Calculated properties

| Compound | Symmetry | Case | Method | Remark | Result | experiment |
|---|---|---|---|---|---|---|
| Sn$_{7}$Ge$_{16}$RuO$_{48}$ | P1, #1 | - | r2SCAN meta-GGA | the magnetic order is undecided | magnetization M 0.03 μB/atom | - |
| VMn$_{2}$Tl$_{3}$Se$_{6}$ | C2/m, #12 | - | r2SCAN meta-GGA | - | Tl 6s partial density of states at the Fermi level per eV per Tl atom 0.054; Tl 6p partial density of states at the Fermi level per eV per Tl atom 0.10; Mn 3d partial density of states at the Fermi level per eV per Mn atom 0.28; V 3d partial density of states at the Fermi level per eV per V atom 1.19; Se 4p partial density of states at the Fermi level per eV per Se atom 0.35 | - |
| Sn$_{6}$PdCa | Amm2, #38 | - | r2SCAN meta-GGA | - | unscreened Drude plasma energy 5.13 eV; smallest principal Drude plasma energy ħω_p 4.14 eV; energy of the lowest-lying plasmon 13.26 eV; LSPR quality factor −ε′/ε″ (λ = 633 nm) 0.72; solar absorptance α$_{s}$ (opaque) 25 %; light transmittance τ$_{v}$ of a 10 nm layer 16 % | - |
| HgN$_{2}$O$_{6}$ | Ccce, #68 | - | r²SCAN+D4 | - | magnetization M 0.00 μB/atom | - |
| Pd$_{3}$Ba | R-3m, #166 | - | r2SCAN meta-GGA | - | modulus of elasticity in shear 29.7 GPa; modulus of elasticity in tension 80.5 GPa; Poisson's ratio ν 0.36; mass density 9.30 g/cm3; bulk modulus −V(∂P/∂V) 93.1 GPa; universal elastic anisotropy index 0.43 | - |
| Ta$_{2}$MnZn$_{2}$O$_{8}$ | C2/c, #15 | at T = 300 K | r²SCAN+U | - | median free path ℓ of the phonons that carry heat 41 nm; median phonon group velocity (heat-carrying modes) 2.4 km s⁻¹; median lifetime of heat-carrying phonons 16 ps | - |
| cubic zirconium(III) nitride | - | uniaxially strained by +2.4% along [001] | PET-OMat-S (machine-learned potential) | - | mean atomic volume 12.3 Å^3/atom | unstrained ZrN (Fm-3m): volume = 11.99 Å³/atom (diffraction) |
| GaMgLa | P-62m, #189 | p-type transport | HSE06 + spin-orbit coupling | - | Seebeck coefficient α for a doping density of 1e+18/cm³ at 600 K -8 μV/K; Seebeck coefficient α for a doping density of 1e+19/cm³ at 600 K -6 μV/K; Seebeck coefficient α for a doping density of 1e+20/cm³ at 600 K 11 μV/K; Seebeck coefficient α for a doping density of 1e+21/cm³ at 600 K 66 μV/K | - |
| PuBi$_{2}$O$_{4}$Te | P4/mmm, #123 | - | r2SCAN meta-GGA | - | site-projected magnetic moment of Pu 3.80 μ_B | - |
| K2Mo3As3 | P-6m2 | - | r²SCAN+rVV10 | - | spectral width of the indefinite-permittivity range 0.00 eV; average imaginary part of the interband relative permittivity (800–2500 nm) 4.8 | - |
| ZnPrSbO | P4/nmm, #129 | at T = 300 K | r2SCAN meta-GGA | - | ω at 50% κ$_{ph}$ accumulation (100 nm grains) 67 1/cm; ω at 90% κ$_{ph}$ accumulation (100 nm grains) 359 1/cm | - |
| GeSe(001) [Pnma]/MoO$_{3}$(100) [Pnma] interface | - | - | r²SCAN+rVV10 with HSE06 band edges | - | valence band offset E$_{v}$(GeSe) − E$_{v}$(MoO$_{3}$) 3.10 eV; conduction band offset E$_{c}$(GeSe) − E$_{c}$(MoO$_{3}$) 1.23 eV | - |